Task: estimate the r2SCAN+U result for tetragonal CuO [P4$_2$/m].
Answer: largest atomic magnetic moment 0.66 Bohr magnetons, J$_s$ 0.00 T and energy gain of the FM state over the most stable alternative spin configuration -34.4 meV per magnetic atom
Experiment gives CuO (C2/c) an ordered moment of 0.64 μB (for Cu).

Task: estimate the r2SCAN+rVV10 result for orthorhombic FeGeS$_2$ [Pnma].
Answer: largest atomic magnetic moment 2.84 Bohr magnetons and J$_s$ 0.00 T

Task: estimate the r2SCAN meta-GGA result for Cu3Au-type MnPd$_3$ (remark: the magnetic order is undecided).
Answer: largest atomic magnetic moment 4.18 Bohr magnetons, J$_s$ 0.00 T, abs(P(E$_F$)) 0.00 % and energy gain of the FM state over the most stable alternative spin configuration -4 meV per magnetic atom
Measurements on MnPd3 (long-period Cu3Au-type superlattice, I4/mmm) find an ordered moment of 4.1 μB (powder, for Mn, neutron diffraction).

Q: What does r2SCAN+U give for tetragonal Na$_2$CoV$_2$O$_7$ [P$\bar{4}$2$_1$m] (remark: the magnetic order is undecided)?
A: The largest atomic magnetic moment is 2.48 Bohr magnetons, the J$_s$ is 0.20 T and the energy gain of the FM state over the most stable alternative spin configuration is 0.0 meV per magnetic atom.

Q: What does r2SCAN meta-GGA give for cubic V$_6$NiGa [Pm$\bar{3}$]?
A: The largest atomic magnetic moment is 0.32 Bohr magnetons, the J$_s$ is 0.32 T, the abs(P(E$_F$)) is 40 % and the energy gain of the FM state over the most stable alternative spin configuration is 13 meV per magnetic atom.

Task: estimate the r2SCAN meta-GGA result for Fe14CoSi [Cmmm].
Answer: largest atomic magnetic moment 2.80 Bohr magnetons, J$_s$ 2.40 T, abs(P(E$_F$)) 42 % and energy gain of the FM state over the most stable alternative spin configuration 98 meV per magnetic atom

Task: estimate the r2SCAN+rVV10 result for orthorhombic Mg$_2$CrBi [Cmcm].
Answer: largest atomic magnetic moment 3.20 Bohr magnetons, J$_s$ 0.00 T and abs(P(E$_F$)) 0.00 %

Task: estimate the r2SCAN meta-GGA result for Ag2IrWO6 [P-1] (remark: the magnetic order is undecided).
Answer: largest atomic magnetic moment 0.18 Bohr magnetons, J$_s$ 0.02 T, abs(P(E$_F$)) 30 % and energy gain of the FM state over the most stable alternative spin configuration -2 meV per magnetic atom

Task: estimate the r2SCAN meta-GGA result for tetragonal CrMn$_5$RhIr$_5$Pd [I4mm].
Answer: largest atomic magnetic moment 3.79 Bohr magnetons, J$_s$ 0.00 T, abs(P(E$_F$)) 0.00 % and energy gain of the FM state over the most stable alternative spin configuration -209 meV per magnetic atom

Task: estimate the r2SCAN meta-GGA result for orthorhombic Mo$_3$N$_4$ [Pmma].
Answer: largest atomic magnetic moment 0.60 Bohr magnetons, J$_s$ 0.00 T, abs(P(E$_F$)) 0.00 % and energy gain of the FM state over the most stable alternative spin configuration -30.4 meV per magnetic atom

Task: estimate the r2SCAN meta-GGA result for Gd2Ru2O7 [Fd-3m] (remark: the magnetic order is undecided).
Answer: largest atomic magnetic moment 6.83 Bohr magnetons and J$_s$ 0.00 T

Q: What does HSE06 hybrid DFT give for triclinic Bi$_3$RuO$_7$ [P$\bar{1}$]?
A: The largest atomic magnetic moment is 1.54 Bohr magnetons, the J$_s$ is 0.00 T and the energy gain of the FM state over the most stable alternative spin configuration is -72 meV per magnetic atom.

Task: estimate the r2SCAN meta-GGA result for tetragonal MnZn$_2$Ga [P4/mmm] (remark: the magnetic order is undecided).
Answer: largest atomic magnetic moment 3.42 Bohr magnetons, J$_s$ 0.65 T, abs(P(E$_F$)) 14 % and energy gain of the FM state over the most stable alternative spin configuration 3 meV per magnetic atom

Task: estimate the r2SCAN+rVV10 result for ZrMo2O7 [Cmmm] (remark: the magnetic order is undecided).
Answer: largest atomic magnetic moment 0.34 Bohr magnetons, J$_s$ 0.00 T, abs(P(E$_F$)) 0.00 % and energy gain of the FM state over the most stable alternative spin configuration -2 meV per magnetic atom

Task: estimate the r2SCAN meta-GGA result for YTiN [Cmm2].
Answer: largest atomic magnetic moment 0.27 Bohr magnetons, J$_s$ 0.02 T and abs(P(E$_F$)) 4 %

Q: What does HSE06 hybrid DFT give for brunogeierite (Fe$_2$GeO$_4$)?
A: The largest atomic magnetic moment is 3.49 Bohr magnetons and the J$_s$ is 0.00 T.
As measured, it has an ordered moment of 4.05 μB (for Fe, the largest amplitude of a modulated moment, at 1.8 K, by neutron diffraction, on a powder).

Task: estimate the r2SCAN meta-GGA result for tetragonal Be$_4$PaN$_4$ [I4/m] (remark: the magnetic order is undecided).
Answer: largest atomic magnetic moment 0.53 Bohr magnetons, J$_s$ 0.12 T and energy gain of the FM state over the most stable alternative spin configuration 0.0 meV per magnetic atom

Task: estimate the r2SCAN+U result for trigonal Cu$_2$Ni$_2$O$_5$ [P3m1].
Answer: largest atomic magnetic moment 1.67 Bohr magnetons, J$_s$ 0.22 T and abs(P(E$_F$)) 73 %

Task: estimate the r2SCAN meta-GGA result for HfTi6Sn4 [R-3m] (remark: the magnetic order is undecided).
Answer: largest atomic magnetic moment 0.70 Bohr magnetons, J$_s$ 0.00 T, abs(P(E$_F$)) 0.00 % and energy gain of the FM state over the most stable alternative spin configuration -3 meV per magnetic atom

Q: What does r2SCAN+U give for rhombohedral Li$_4$Cu$_3$NiO$_7$F [R3m]?
A: The largest atomic magnetic moment is 0.76 Bohr magnetons, the J$_s$ is 0.00 T and the energy gain of the FM state over the most stable alternative spin configuration is -13 meV per magnetic atom.

Task: estimate the HSE06+D3 result for triclinic YBiIrO$_5$ [P$\bar{1}$].
Answer: largest atomic magnetic moment 0.36 Bohr magnetons and J$_s$ 0.00 T

Q: What does r2SCAN meta-GGA give for tetragonal HfTaRe [P4/nmm] (remark: the magnetic order is undecided)?
A: The largest atomic magnetic moment is 0.27 Bohr magnetons, the J$_s$ is 0.00 T, the abs(P(E$_F$)) is 0.00 % and the energy gain of the FM state over the most stable alternative spin configuration is -1 meV per magnetic atom.

Task: estimate the r2SCAN+rVV10 result for cubic LiNi$_2$Al [Fm$\bar{3}$m].
Answer: largest atomic magnetic moment 0.19 Bohr magnetons, J$_s$ 0.08 T, abs(P(E$_F$)) 40 % and energy gain of the FM state over the most stable alternative spin configuration 5 meV per magnetic atom

Task: estimate the r2SCAN+rVV10 result for orthorhombic PaSn [Immm].
Answer: largest atomic magnetic moment 0.82 Bohr magnetons, J$_s$ 0.00 T, abs(P(E$_F$)) 0.00 % and energy gain of the FM state over the most stable alternative spin configuration -16 meV per magnetic atom

Q: What does r2SCAN meta-GGA give for tetragonal Co$_2$FeGe [P4/mmm]?
A: The largest atomic magnetic moment is 3.12 Bohr magnetons, the J$_s$ is 1.47 T, the abs(P(E$_F$)) is 34 % and the energy gain of the FM state over the most stable alternative spin configuration is 127 meV per magnetic atom.
Experimentally, Co2FeGe (Fm-3m) has a saturation moment per atom of 1.498 μB (polycrystal, saturation magnetization).

Task: estimate the r2SCAN meta-GGA result for tetragonal Co$_8$Si [I4/mmm].
Answer: largest atomic magnetic moment 1.86 Bohr magnetons, J$_s$ 1.66 T, abs(P(E$_F$)) 53 % and energy gain of the FM state over the most stable alternative spin configuration 131 meV per magnetic atom

Q: What does r2SCAN+rVV10 give for InV3O6 [C2/m] (remark: the magnetic order is undecided)?
A: The largest atomic magnetic moment is 1.13 Bohr magnetons, the J$_s$ is 0.33 T, the abs(P(E$_F$)) is 100 % and the energy gain of the FM state over the most stable alternative spin configuration is 2 meV per magnetic atom.

Q: What does r2SCAN+U give for tetragonal TiV$_2$O$_6$ [P4$_2$/mnm]?
A: The largest atomic magnetic moment is 0.83 Bohr magnetons, the J$_s$ is 0.26 T and the energy gain of the FM state over the most stable alternative spin configuration is 5 meV per magnetic atom.

Q: What does r2SCAN meta-GGA give for cubic LiZr$_3$Ga$_2$N [Fd$\bar{3}$m] (remark: the magnetic order is undecided)?
A: The largest atomic magnetic moment is 0.05 Bohr magnetons, the J$_s$ is 0.05 T, the abs(P(E$_F$)) is 16 % and the energy gain of the FM state over the most stable alternative spin configuration is 1 meV per magnetic atom.

Task: estimate the r2SCAN+U+rVV10 result for triclinic BiMnF$_6$ [P$\bar{1}$] (remark: the magnetic order is undecided).
Answer: largest atomic magnetic moment 3.30 Bohr magnetons, J$_s$ 0.45 T and energy gain of the FM state over the most stable alternative spin configuration 0.0 meV per magnetic atom

Q: What does r2SCAN meta-GGA give for HfNbO₄ [I4₁md]?
A: The largest atomic magnetic moment is 0.46 Bohr magnetons and the J$_s$ is 0.00 T.

Task: estimate the r2SCAN+rVV10 result for monoclinic Ru$_2$WO$_7$ [Pc].
Answer: largest atomic magnetic moment 0.80 Bohr magnetons, J$_s$ 0.00 T and abs(P(E$_F$)) 0.00 %